Simulation summary

Task: estimate the PBEsol result for CsGaBr$_3$ (cesium gallium bromide) (space group P$\bar{1}$, no. 2).
Answer: density 3.807 g cm⁻³, average nearest-neighbor distance ⟨d$_{NN}$⟩ 2.644 Å, b 7.430 Å, lattice parameter c 8.641 Å and mean nearest-neighbour distance of Br 2.396 Å

Task: estimate the r²SCAN result for ScMoN$_2$ (scandium molybdenum nitride) (space group P$\bar{4}$m2, no. 115).
Answer: density 6.60 g cm⁻³, energy above the lowest-energy combination of other phases 15 meV/atom and atomization energy per atom 6.16 eV/atom

Q: What does PBEsol give for the Th-Co-In compound Th$_2$Co$_2$In (space group P4/mbm, no. 127)?
A: The density is 11.52 g cm⁻³, the energy above the lowest-energy combination of other phases is 22 meV/atom and the electronic density of states at the Fermi level N(E$_F$) is 0.75 per eV per atom.

Task: estimate the a learned potential result for (SiO$_2$)$_{0.901}$(La$_2$O$_3$)$_{0.055}$(Ta$_2$O$_5$)$_{0.044}$ glass.
Answer: density 2.944 g cm⁻³, atomic density 63.73 atoms/nm³ and average cation coordination number 4.311

Q: What does r²SCAN give for VAgB$_2$O$_6$ (space group Cmc2$_1$, no. 36)?
A: The density is 3.64 g cm⁻³, the energy above the lowest-energy combination of other phases is 62 meV/atom and the atomization energy per atom is 5.84 eV/atom.

Q: What does r²SCAN give for MgSn$_4$S$_5$ (magnesium tin sulfide) (space group I4/m, no. 87)?
A: The density is 4.569 g cm⁻³, the average nearest-neighbor distance ⟨d$_{NN}$⟩ is 2.622 Å, the lattice constant a is 9.141 Å, the lattice parameter c is 5.736 Å and the average nearest-neighbor distance at the 6-coordinate S site is 2.894 Å.

Q: What does r²SCAN give for ScGeO (space group P4/nmm, no. 129)?
A: The density is 4.73 g cm⁻³, the energy above the lowest-energy combination of other phases is 88 meV/atom, the atomization energy per atom is 5.84 eV/atom and the electronic density of states at the Fermi level N(E$_F$) is 0.18 per eV per atom.

Task: estimate the r²SCAN result for the Ba-Sr-Au-Pb compound BaSr$_3$Au$_4$Pb$_4$ (space group C2/m, no. 12).
Answer: density 9.404 g cm⁻³, average nearest-neighbor distance ⟨d$_{NN}$⟩ 3.035 Å, lattice constant a 18.86 Å, b 4.939 Å, lattice parameter c 8.541 Å and conventional unit-cell parameter β 116.5 °

Task: estimate the r²SCAN result for InAlSn (space group P3).
Answer: density 5.39 g cm⁻³, atomization energy per atom 3.05 eV/atom and electronic density of states at the Fermi level N(E$_F$) 0.29 per eV per atom

Q: What does PBEsol give for V$_5$W$_4$S (vanadium tungsten sulfide) (space group Amm2, no. 38)?
A: The density is 12.12 g cm⁻³, the energy above the lowest-energy combination of other phases is 68 meV/atom and the electronic density of states at the Fermi level N(E$_F$) is 0.69 per eV per atom.

Task: estimate the r²SCAN result for glassy Co$_{90}$Zr$_{10}$ (remark: a learned potential made the glass).
Answer: density 8.598 g cm⁻³ and energy of formation 0.019 eV/atom

Q: What does PBEsol give for CaCo$_2$P$_2$ (calcium cobalt phosphide) (space group I4/mmm, no. 139)?
A: The density is 5.368 g cm⁻³, the average nearest-neighbor distance ⟨d$_{NN}$⟩ is 2.360 Å, the lattice constant a is 3.800 Å, the lattice parameter c is 9.422 Å and the average nearest-neighbor distance at the 16-coordinate Ca site is 2.989 Å.
Experiment gives it a = 3.851, c = 9.555 Å (2 K, neutron powder diffraction).

Task: estimate the r²SCAN+rVV10 result for Sb$_{30}$Te$_{24}$Se$_{46}$ glass (at.%) (remark: a learned potential made the glass).
Answer: density 5.36 g cm⁻³

Q: What does r²SCAN give for Re3B (space group P6322)?
A: The density is 18.38 g cm⁻³, the atomization energy per atom is 7.05 eV/atom and the electronic density of states at the Fermi level N(E$_F$) is 0.451 per eV per atom.
In experiments on Re3B (Cmcm), the density is 19.4 g/cm³.

Task: estimate the r²SCAN result for the Zr-Co-Ga compound Zr$_2$Co$_3$Ga (space group P6$_3$/mmc, no. 194).
Answer: density 8.08 g cm⁻³, energy above the lowest-energy combination of other phases 44 meV/atom, atomization energy per atom 5.08 eV/atom and electronic density of states at the Fermi level N(E$_F$) 0.49 per eV per atom

Task: estimate the r²SCAN+rVV10 result for Cu2SnTe3 (space group Imm2).
Answer: density 6.16 g cm⁻³, energy above the lowest-energy combination of other phases 18 meV/atom and atomization energy per atom 3.36 eV/atom
When Cu2SnTe3 (cubic, F-43m) is measured, the density is 6.29 g/cm³ (X-ray density from lattice parameters).